Computed values

We ran DFT-r2SCAN on C14 Laves phase Ru₂Sm and found that its mean phonon frequency (Sm) is 108 cm-1 and its mean phonon frequency (Ru) is 135 cm-1. We ran r2SCAN+rVV10 on C₆H₄B₂Cl₆N₂Se (#15) and found that its nearest neighbours (C–H) is 1.08 Å, its nearest neighbours (C–N) is 1.34 Å, its nearest neighbours (B–N) is 1.56 Å, its nearest neighbours (N–Se) is 1.81 Å and its nearest neighbours (B–Cl) is 1.83 Å. When Mn₃O₈Sn (#186) (300 K) is calculated with r2SCAN+U, the lattice thermal conductivity within one 100 nm grain (a) is 12 W/(m K), the lattice thermal conductivity within one 100 nm grain (b) is 12 W/(m K) and the lattice thermal conductivity within one 100 nm grain (c) is 8.6 W/(m K). We ran r2SCAN+U shifted to the HSE06 gap on O₆TaTi₂ (#12) and found that its refractive index at long wavelengths is 2.67, its electronic permittivity is 7.13, its birefringence at long wavelengths is 0.665, its birefringence at 589 nm is 0.847 and its onset of direct absorption at 1 per μm is 1.47 eV. We ran optB88-vdW on ordered Cd₀.₅Mg₀.₅S (#31) (uniaxially strained by -2.4% along [001]) and found that its energy relative to the unstrained cell is 1.189 meV/atom and its uniaxial stress, positive in tension is -0.593 GPa. We ran r2SCAN with spin–orbit coupling on F₅HNa₆ (#12) and found that its valence spin splitting is 0.00 meV, its valence spin splitting coefficient α is 0.00 eV Å, its conduction spin splitting is 0.00 meV and its conduction spin splitting coefficient α is 0.00 eV Å. When Ba₂GaTe₅Y (#36) is calculated with DFT-r2SCAN, the r2SCAN gap without the coupling is 0.72 eV. In experiments on Ba2GaTe5Y (Cmc21), the band gap is 1.08 eV (powder, diffuse reflectance). When BaMg₅Si₂ (#71) is calculated with DFT-r2SCAN, the unscreened plasma energy of free electrons is 1.90 eV, the least unscreened plasma energy over polarisations is 1.65 eV, the lowest plasmon is 11.43 eV, the sunlight absorbed by an opaque piece is 47 %, the daylight through a 10 nm film is 17 % and the width of hyperbolic range is 0.00 eV. We ran r2SCAN+rVV10 on C7H5BrO2 (P21/c) and found that its nearest neighbours (H–O) is 1.02 Å, its nearest neighbours (C–H) is 1.08 Å, its nearest neighbours (C–O) is 1.23 Å, its nearest neighbours (C–C) is 1.38 Å and its nearest neighbours (C–Br) is 1.90 Å. When CDO-type zeolite silicon(IV) oxide (#63) is calculated with DFT-r2SCAN, the calculated band gap is 6.3 eV. As measured, SiO2 (amorphous, fused silica) has a band gap of 9.0 eV (298 K). When tripotassium sodium diselenate (K₃Na(SeO₄)₂) (#15) is calculated with DFT-r2SCAN (remark: without LO-TO splitting), the highest zone-center phonon is 952 cm⁻¹. We ran r2SCAN+rVV10 on Mo₄Ta₃W₂ (#164) and found that its shear modulus is 116 GPa and its Young's modulus is 303 GPa. We ran DFT-r2SCAN on Cu₂InLa₂ (#127) and found that its electrons per atom (filled shells, La 5d) is 2.3, its band centre from the Fermi level (filled shells, La 5d) is -2.03 eV, its electrons per atom (filled shells, La 4f) is 0.2, its band centre from the Fermi level (filled shells, La 4f) is -1.46 eV, its electrons per atom (filled shells, Cu 3d) is 9.7 and its band centre from the Fermi level (filled shells, Cu 3d) is -3.27 eV. When MgCoO2 (P4/mmm) is calculated with r2SCAN+U, the density is 5.05 g/cm³ and the energy above competing phases is -3 meV/atom. When CoCu₄Ru₃ (#38) is calculated with SevenNet-l3i5 (machine-learned potential), the volume is 13 Å³ per atom. We ran DFT-HSE06 on Nᵢ in amorphous N-Si (42.9 at.% Si, balance N) (remark: this method missed its lab check in oxides; a learned potential made the glass) and found that its standard deviation over sites of the vertical level above valence band (charge +1 to 0) is 0.72 eV, its standard deviation over sites of the vertical level above valence band (charge 0 to -1) is 1.07 eV and its standard deviation over sites of the vertical level above valence band (charge -2 to -3) is 0.85 eV. When Ag₂LaSbSe₄ (#74) is calculated with r2SCAN+rVV10, the electron mass (along b) is 0.21 m_e, the electron mass (along c) is 0.24 m_e and the electron mass (along a) is 0.26 m_e. We ran DFT-r2SCAN on gallium(II) oxide (GaO) (#92) and found that its mean linear thermal expansion at 300 K is 0.0 ppm/K, its mean linear thermal expansion from 300 to 1000 K is 1.3 ppm/K, its fully quasi harmonic thermal expansion at 300 K is 0.0 ppm/K, its mean Gruneisen parameter at 300 K is 0.01, its thermal pressure at 300 K is 0.01 MPa/K and its zero point swelling is 0.55 % of volume. When Ce₂Cl₆Cs (#162) is calculated with r2SCAN+U, the electron density of states mass is 6.3 m_e, the effective density of conduction states at 300 K is 3.9e+20 per cm³, the distance to the next conduction band of its spin is 0.38 eV, the distance to the conduction bottom of the other spin is 0.73 eV, the hole density of states mass is 16 m_e and the effective density of valence states at 300 K is 1.5e+21 per cm³. When brownmillerite dicalcium ferrite is calculated with DFT-r2SCAN, the Neel temperature is 699 K, the mean field temperature is 1030 K, the Curie Weiss temperature is -1000 K, the magnon bandwidth is 122 meV, the fastest magnon speed is 40 km/s and the slowest magnon speed is 32 km/s. Experimentally, it has a Néel temperature of 720 K (orthorhombic) and a Curie-Weiss temperature of -615 K. When BaHfSe₃ (#194) is calculated with optPBE-vdW, the formation energy is -1.7 eV per atom. When S₂Ti₃Zr₂ (#12) is calculated with DFT-r2SCAN, the quadrupole coupling size (S) is 3.25 MHz and the highest NQR line (S) is 1.73 MHz. When Al₂O₅V (#63) is calculated with r2SCAN+U, the energy above hull is 41 meV/atom and the density is 3.82 g/cm³. We ran DFT-r2SCAN on KO₆ScSi₂ (#15) and found that its bulk modulus is 120 GPa.